Computed values

When rhombohedral CaSiO$_3$ (R$\bar{3}$c, No. 167) (constrained to the CaCO$_3$ lattice) is calculated with HSE06@PBE, the calculated smallest direct gap is 5.978 eV.

We ran HSE06@PBE on rhombohedral CdCO$_3$ (R$\bar{3}$c, No. 167) (constrained to the ZnCO$_3$ lattice) and found that its calculated smallest direct gap is 6.311 eV.

We ran HSEsol on cubic AlSb (under 4 GPa) and found that its calculated smallest direct gap is 2.875 eV. Measurements on AlSb (F-43m) at ambient pressure find a smallest direct gap of 2.2 eV.

When wurtzite GaN (P63mc) (+0.5% uniaxial strain along [11-20]) is calculated with GLLB-SC, the calculated smallest direct gap is 2.862 eV. Measurements on unstrained GaN (P63mc) find a band gap of 3.44 eV (direct).

We ran DFT-PBEsol on BN (F-43m) (-1.5% uniaxial strain along [110]) and found that its calculated smallest direct gap is 8.548 eV. Measurements on BN (hexagonal (h-BN), P63/mmc) find a smallest direct gap of 6.45 eV (film, doped, 300 K, photocurrent excitation spectroscopy).

We ran HSE06@PBE on trigonal SrGaSnH (P3m1, No. 156) (under biaxial strain of +0.8% in the (0001) plane) and found that its calculated smallest direct gap is 1.126 eV.

We ran WC+SOC on cubic BeTe (F$\bar{4}$3m, No. 216) and found that its calculated smallest direct gap is 3.300 eV. In the lab, it shows a smallest direct gap of 4.1 eV (298 K).

When a freestanding sheet of InGaTe$_2$ (bilayer, one layer rotated by 180°, Te at the hollow site) is calculated with HSE06@PBE, the calculated smallest direct gap is 1.363 eV.

When zinc-blende CdTe is calculated with HSE06@PBE, the calculated smallest direct gap is 1.460 eV. Measurements on CdTe (F-43m) find a band gap of 1.5 eV (bulk).

When m-HfO$_2$ is calculated with HSE06@PBE, the calculated smallest direct gap is 5.938 eV. Experimentally, HfO2 (P21/c) has a smallest direct gap of 5.61 eV (monoclinic, powder, 300 K, diffuse reflectance).

We ran DFT-HSE06 on rhombohedral YAlN$_2$ (R3m, No. 160) and found that its calculated smallest direct gap is 3.434 eV.

When rhombohedral MgCd$_4$O$_5$ (R3m, No. 160) is calculated with rSCAN, the calculated smallest direct gap is 0.323 eV.

When orthorhombic MgSiAs$_2$O$_8$ (Amm2, No. 38) is calculated with HSE06@PBE, the calculated smallest direct gap is 4.286 eV.

When zinc-blende AlAs (F-43m) (at 4 GPa) is calculated with GW (G0W0@PBE), the calculated smallest direct gap is 3.431 eV. Experiment gives AlAs (F-43m) at ambient pressure a smallest direct gap of 3.1 eV (0 K, at zone centre).

When the (11$\bar{2}$0) facet of trigonal Ga$_2$AlN$_3$ (P3m1, No. 156) (t$_{film}$ = 4.7 Å) is calculated with PBE0@PBE, the calculated smallest direct gap is 3.384 eV. Measurements on Ga2AlN3 (alloy, P63mc) find a band gap of 4.09 eV (film, photoluminescence peak).

When GaAlN2 (R3m) (-0.5% uniaxial strain along [1-100]) is calculated with DFT-PBEsol, the calculated smallest direct gap is 2.630 eV.

When InGaAl4N6 (Cm) (biaxially strained by -3% in the (010) plane) is calculated with HSE06@PBE, the calculated smallest direct gap is 3.666 eV.

When rhombohedral MgSiN$_2$ (R$\bar{3}$m, No. 166) is calculated with HSE06@PBE, the calculated smallest direct gap is 6.651 eV. Measurements on MgSiN2 (Pna21) find a smallest direct gap of 6.35 eV (film, optical transmittance).

When orthorhombic BiPO$_4$ (Cmcm, No. 63) is calculated with DFT-PBEsol, the calculated smallest direct gap is 4.066 eV.

When CdBrI (P-4m2) (on the lattice of HgBrI) is calculated with DFT-HSE06, the calculated smallest direct gap is 2.922 eV.

We ran HSE06@PBE on orthorhombic SnPtSe$_4$ (Imma, No. 74) and found that its calculated smallest direct gap is 0.942 eV.

We ran DFT-PBEsol on marcasite-type RuAs2 (Pnnm) (-1.5% biaxial strain in the (100) plane) and found that its calculated smallest direct gap is 0.813 eV.

We ran DFT-HSE06 on the (10$\bar{1}$1) facet of 2H-Ge (10.7 Å thick hydrogen-passivated film) and found that its calculated smallest direct gap is 1.349 eV.

We ran r2SCAN+rVV10 on NaCl-type CaSe (under biaxial strain of +1% in the (001) plane) and found that its calculated smallest direct gap is 3.409 eV. In the lab, unstrained CaSe (NaCl type, Fm-3m) shows a smallest direct gap of 4.9 eV (single crystal, 2 K, direct gap at X point).

When 3C-SiC (F-43m) (-1.2% biaxial strain in the (001) plane) is calculated with HSE06@PBE, the calculated smallest direct gap is 5.761 eV. In experiments on unstrained SiC (cubic, F-43m), the smallest direct gap is 6.0 eV (300 K).

We ran GW (G0W0@PBE) on LiPN2 (I-42d) (at 20 GPa) and found that its calculated smallest direct gap is 5.867 eV.

We ran DFT-r2SCAN on the (001) surface of MgO (Fm-3m) (6.3 Å film) and found that its calculated smallest direct gap is 4.153 eV. Measurements on bulk MgO (Fm-3m) find a band gap of 7.77 eV (reflectance).

We ran PBEsol+SOC on cubic ScPdSb (F$\bar{4}$3m, No. 216) (constrained to the ScNiSb lattice) and found that its calculated smallest direct gap is 1.470 eV.

When antifluorite Rb$_2$Te is calculated with GW (G0W0@PBE), the calculated smallest direct gap is 3.571 eV.

We ran WC on cubic SrZrO$_3$ (Pm$\bar{3}$m, No. 221) (+3% biaxial strain parallel to (111), zero out-of-plane strain) and found that its calculated smallest direct gap is 3.273 eV.

We ran DFT-HSE06 on trigonal MgGeN$_2$ (P3m1, No. 156) (+1.6% biaxial strain parallel to (0001), zero out-of-plane strain) and found that its calculated smallest direct gap is 1.220 eV. Experimentally, MgGeN2 (Pna21) has a band gap of 4.28 eV (film, optical transmittance).

When a freestanding sheet of SnS$_2$ (parallel-stacked bilayer, S on top of Sn) is calculated with PBEsol+D3, the calculated smallest direct gap is 1.550 eV.